formula, space group, system, method, calculated energy band gap [eV], expt.
AsO2, C2/c, -, r2SCAN, 2.6, -
trigonal CsGaBiH, P3m1, "(112̄0) face, 9.1 Å thick film", HSE06, 1.7, -
tetragonal Cu₂HgSnS₄, I4̄2m, -1% [110] uniaxial strain, HSE06, 0.8, "unstrained Cu2HgSnS4 (I-42m): band gap = 0.9 eV (powder, diffuse reflectance)"
monoclinic NiPt₆Cu, C2/m, -, r2SCAN, 0.0, -
orthorhombic InAsS₃, Cmc2₁, -, HSE06, 1.5, -
orthorhombic VPd₃, Fmmm, -, HSE06, 0.0, -
triclinic TlSnS₃, P1̄, -, HSE06, 2.0, -
CaBi2F8, -, "(100) film, about 8 Å thick (on the ordered crystal's own axes), with Cl for the outermost F", HSE06, 1.7, -